trigonal Ba1 O6 Sb1 Ta1 (space group P312, no. 149) was studied in PET-OMAD-S (machine-learned potential), where its cell volume per atom equals 15.8 Å3/atom.
CuPt-ordered InAlP2 (space group R3m) (+1% uniaxial strain along [0001]) was studied in GFN1-xTB (tight binding), where its cell volume per atom equals 23.9 Å3/atom.
Within PBEsol, tetragonal In3 La1 Sc2 (space group P4/mmm, no. 123) is found to have a cell volume per atom of 24.1 Å3/atom.
Experiment gives Rb2ZrCl6 (Fm-3m) a volume of 29.29 Å³/atom (diffraction). K2PtCl6-type rubidium hexachlorozirconate was studied in r²SCAN+rVV10, where its cell volume per atom equals 28.2 Å3/atom.
In2AsPSe8 (space group P1) was studied in r²SCAN+D3(BJ), where its cell volume per atom equals 28.3 Å3/atom.
Measurements on Ir3 Nb1 (Pm-3m) find a volume of 14.75 Å³/atom (diffraction). Within r2SCAN, rhombohedral Ir3 Nb1 (space group R-3m, no. 166) is found to have a cell volume per atom of 14.9 Å3/atom.
Within r²SCAN+U, Ba2Cu3O4F2 (space group I4/mmm) is found to have a cell volume per atom of 14.6 Å3/atom.
monoclinic Ga1 La1 Se1 Te1 (space group Pm, no. 6) ((4,4) superlattice) was studied in r2SCAN, where its cell volume per atom equals 27.5 Å3/atom.